Simulation summary

crystal; space group; case; theory; remark; result; measured
defect chalcopyrite CdAl2Te4; -; Al_Cd defect; HSE06; further charges may be stable; "transition level above valence band (+1/-1) 2.22 eV; transition level below conduction band (+1/-1) 0.35 eV"; -
SrCuCrTe3; Cmcm; -; r2SCAN+SOC; -; "orbital moments (spins along b, Cu) 0.000 μB; orbital moments (spins along b, Cr) 0.031 μB; orbital moments (spins along a, Cu) -0.002 μB; orbital moments (spins along a, Cr) 0.020 μB"; -
TaPd2Au6; C2/m; -; r²SCAN; -; "field gradient Vzz (Ta) -7.26 ×10²¹ V/m²; field gradient's asymmetry (Ta) 0.15; quadrupole coupling size (Ta) 557 MHz; highest NQR line (Ta) 119 MHz; field gradient Vzz (Pd) -4.90 ×10²¹ V/m²; field gradient's asymmetry (Pd) 0.52"; -
Tl3YNp2Te6; C2/m; -; r2SCAN+rVV10; -; site moments (Np) 3.84 μB; -
TiCuSn; P6_3mc; neutral V_Cu defect, Cu-rich growth conditions; r²SCAN; -; formation energy 0.17 eV; -
Y2N (10-14) surface; R-3m; -; r²SCAN; -; work function 2.75 eV; -
LiBaPuSe3; Cmcm; -; r2SCAN+rVV10 shifted to the HSE06 gap; -; "refractive index at 589 nm (along a) 2.54; refractive index at 589 nm (along b) 2.39; refractive index at 589 nm (along c) 2.57"; -
Cd2Ge7O16; P-4b2; gap: HSE06, wavelength: 589, thickness: 500; an independent-particle absorption spectrum (r2SCAN, shifted to HSE06's gap); -; "calculated height of the onset of absorption above the band gap 0.12 eV; refractive index at 589 nm 1.84; birefringence at 589 nm 0.004"; -
Pm-3m VRh3(110) on C2/c Ta6S(10-1); -; -; r2SCAN+rVV10; -; "work of separation 4.79 J/m²; shortest distance across 2.29 Å; contact potential 0.42 eV"; -
Sr4BiPO; I4mm; -; r2SCAN+rVV10; -; isochoric specific heat at 298 K 0.272 J/(g K); -
Li3Lu3SeS5; Cm; -; PBEsol; doubtful; electron effective mass 0.40 m_e; -
Nb10ZnAl4 (001) surface; P2/m; -; r²SCAN; -; surface energy 2.18 J/m2; -
cubic InP (110)/tetragonal LaCuOS (102) heterojunction; -; -; r2SCAN+rVV10 with HSE06 band edges; -; "valence offset (film less substrate) 0.11 eV; conduction offset (film less substrate) -1.37 eV"; -
alpha-SnS; Pnma; at 600 K; r2SCAN+rVV10; -; "cubic forces at classical thermal displacements percent of harmonic 30; four phonon percent of heat carrying phonons scattering 18; tunnelling percent of conductivity 13"; -
In2NbO5; Pnma; -; r²SCAN; the magnetic order is undecided; "largest atomic moment 0.24 μB; magnetisation 0.07 T; size of the spin polarisation at Fermi level 49 %; lead of parallel spins over the best other order 0.0 meV per magnetic atom"; -
demicheleite-(Cl) (BiSCl); -; -; MS2; -; "lattice constant a 7.636 Å; lattice constant b 3.954 Å; lattice constant c 10.765 Å"; a = 7.751, b = 3.995, c = 9.992 Å (diffraction, on the paper's own axes)